Calculated properties

Compound	Symmetry	Case	expt.	Functional	Theoretical E_g [eV]
KOs₂P₂	No. 139	-	-	r2SCAN+rVV10	0.00
vacancy-ordered double perovskite Cs₂SnI₆	-	-	-	PBEsol	0.00
CsAs₄O₆Cl	No. 191	-	-	HSE06	4.76
SrZn₂O₃	No. 36	-	-	DD-r2SCANH with spin-orbit coupling	4.44
K₆MgO₄	No. 186	-	-	r2SCAN	2.25
AgCrO₂(SO₄)	No. 11	-	-	r2SCAN+U	0.94
zinc-blende BeSe	F-43m	at 20 GPa	BeSe (F-43m) at ambient pressure: band gap = 4.2 eV	r2SCAN	2.68
ScAuO2	P63/mmc	-	-	HSE06	2.99
U(BH₄)₄	No. 97	-	-	r2SCAN+rVV10	0.00
YNiB₄	No. 65	-	-	r2SCAN	0.00
zinc blende AlP	No. 216	under uniaxial strain of +2% in the [111] direction	unstrained AlP (F-43m): band gap = 2.5 eV	GW (G₀W₀@PBE)	2.27
Ca₄S₃O	No. 221	-	-	HSE06+D3(BJ)	3.41
K₃AgBr₄	No. 221	-	-	LDA	1.18
LuPt₂In	No. 12	-	-	r2SCAN	0.00
BaCu₂Se₂	No. 139	-	BaCu2Se2 (Pnma): band gap = 1.63 eV (diffuse reflectance)	HSEsol	1.18
CrRuBr₆	No. 146	-	-	r2SCAN+U+rVV10	0.50
zinc-blende InP	F-43m	at 4 GPa	InP (zincblende, F-43m) at ambient pressure: band gap = 1.41 eV (0 K)	rSCAN	1.32
HfSi3O8	C2/m	-	-	GW (G₀W₀@PBE)	5.71
BaPtO₃	No. 194	-	-	r2SCAN	0.74
corundum-type Ga₂O₃	-	at p = 12 GPa	Ga2O3 (α, corundum, R-3c) at ambient pressure: band gap = 5.1 eV	HSE06@PBE	5.00
Si2H(OH)	Cm	-	Si2H(OH) (as-prepared planar siloxene): optical gap = 2.6 eV (approximate, as prepared, absorption taken as 1 minus reflection, diffuse reflectance)	HSE06	2.01
CdZn₄S₄Se	No. 160	-0.75% (0001) biaxial strain	-	PBEsol	1.35
LiTlPo	No. 62	start: r²SCAN	-	GW (G₀W₀@r2SCAN)	1.12
TlSnIrBr₆	No. 146	-	-	HSE06	2.61